BCl3 (P63/m, 8 atoms per cell, diffraction) by measurement -> unit cell volume 216 Å³
Ag8SnSe6 (Pmn21, Z = 2, diffraction) by measurement -> unit cell volume 684 Å³
NbSe2 (4Ha, P-6m2, 12 atoms per cell, 293 K) by measurement -> unit cell volume 259 Å³
Li2BaSnSe4 (tetragonal, I-42m, 16 atoms per cell) by measurement -> unit cell volume 428 Å³
CsZr6MnI14 (Cmce, 88 atoms per cell, diffraction) by measurement -> unit cell volume 3050 Å³
CuInS2 (I-42d, Z = 4, experimental value quoted from Hahn et al.) by measurement -> unit cell volume 336 Å³
Al4Cu9 (γ brass, Al4Cu9 type, P-43m, Z = 4) by measurement -> unit cell volume 658 Å³
Ti8Se3 (C2/m, 88 atoms per cell, diffraction) by measurement -> unit cell volume 1470 Å³